Simulation summary

Al₂WO₆ in No. 162, under an applied pressure of 10 GPa
functional: DFT-r2SCAN
lattice constant a: 4.701 Å
lattice parameter c: 4.224 Å
density: 6.856 g cm⁻³
nearest-neighbor distance averaged over all atoms: 1.874 Å
distance from tungsten to the closest atom in its first coordination shell: 1.910 Å
largest W–ligand distance in the first coordination shell: 1.910 Å

Ag₂MoI₄O₁₄ in No. 15
functional: rev-vdW-DF2
lattice constant a: 12.370 Å
unit-cell edge length b: 5.699 Å
lattice parameter c: 17.432 Å
∠(a, c): 98.79 degrees

ScHfIrRh in F-43m
functional: DFT-r2SCAN
lattice constant a: 6.475 Å

K₃SmGa₃B₁₂S₁₂I in No. 182
functional: r2SCAN+rVV10
lattice constant a: 12.825 Å
lattice parameter c: 9.279 Å
measured: a = 12.921, c = 9.318 Å (293 K, diffraction)

orthorhombic Ta₃N₅
functional: RPBE
lattice constant a: 3.920 Å
unit-cell edge length b: 10.356 Å
lattice parameter c: 10.396 Å
measured: a = 3.893, b = 10.264, c = 10.264 Å (diffraction, on the paper's own axes)

CaIrO3-type MgGeO₃, niobium at the magnesium position, 1 of 6 replaced
functional: DFT-r2SCAN
lattice constant a: 2.875 Å
unit-cell edge length b: 9.510 Å
lattice parameter c: 6.972 Å
average bond length at the dopant site (8 nearest neighbors): 2.272 Å
atomic volume change ΔΩ/Ω_0: 4.865 %

AgAu₂Pb in No. 36, -1.5% equibiaxial strain in (100)
functional: DFT-PBEsol
lattice constant a: 3.441 Å
unit-cell edge length b: 10.74 Å
lattice parameter c: 8.718 Å
density: 14.62 g cm⁻³
nearest-neighbor distance averaged over all atoms: 2.818 Å
distance from silver to the closest atom in its first coordination shell: 2.792 Å

Cd₅HgS₅Te in No. 156, under an applied pressure of 4 GPa
functional: DFT-r2SCAN
lattice constant a: 4.160 Å
lattice parameter c: 20.37 Å
density: 5.715 g cm⁻³
nearest-neighbor distance averaged over all atoms: 2.525 Å
distance from sulfur to the closest atom in its first coordination shell: 2.482 Å
largest S–ligand distance in the first coordination shell: 2.534 Å

C₄H₆O₂ in No. 43, under an applied pressure of 4 GPa
functional: HSE06+D3
lattice constant a: 6.830 Å
unit-cell edge length b: 27.43 Å
lattice parameter c: 3.942 Å
density: 1.549 g cm⁻³
nearest-neighbor distance averaged over all atoms: 1.079 Å
distance from hydrogen to the closest atom in its first coordination shell: 1.004 Å

MgBeZn₂Te₄ in No. 156
functional: DFT-r2SCAN
lattice constant a: 4.284 Å
lattice parameter c: 14.27 Å
density: 4.939 g cm⁻³
nearest-neighbor distance averaged over all atoms: 2.597 Å

Fe₄CoGe₂ in No. 166
functional: DFT-PBEsol
lattice constant a: 3.966 Å
lattice parameter c: 17.58 Å
density: 8.894 g cm⁻³
nearest-neighbor distance averaged over all atoms: 2.419 Å

Na₃Mg₂BiO₆ in No. 12, cadmium at the sodium position (site 1 of 2), 1 of 12 replaced
functional: DFT-r2SCAN
lattice constant a: 5.451 Å
unit-cell edge length b: 9.459 Å
lattice parameter c: 5.697 Å
average bond length at the dopant site (6 nearest neighbors): 2.348 Å
atomic volume change ΔΩ/Ω_0: 1.075 %

BaSrAsI in R3m, -0.8% biaxial strain in the (11-20) plane
functional: DFT-HSE06
lattice constant a: 4.703 Å
lattice parameter c: 24.14 Å
density: 4.569 g cm⁻³
nearest-neighbor distance averaged over all atoms: 3.242 Å
distance from iodine to the closest atom in its first coordination shell: 3.544 Å
largest I–ligand distance in the first coordination shell: 3.714 Å

BaMnZnF₆ in No. 149
functional: DFT-r2SCAN
lattice constant a: 5.486 Å
lattice parameter c: 5.530 Å

Au₇In₂Ga₂ in No. 12
functional: DFT-PBEsol
lattice constant a: 12.03 Å
unit-cell edge length b: 8.861 Å
lattice parameter c: 4.220 Å
density: 13.61 g cm⁻³
nearest-neighbor distance averaged over all atoms: 2.625 Å
β angle of the conventional unit cell: 108.4 degrees

BaSrSi₄ in No. 10
functional: DFT-r2SCAN
lattice constant a: 5.278 Å
unit-cell edge length b: 4.021 Å
lattice parameter c: 6.949 Å
density: 3.798 g cm⁻³
nearest-neighbor distance averaged over all atoms: 2.687 Å
β angle of the conventional unit cell: 90.29 degrees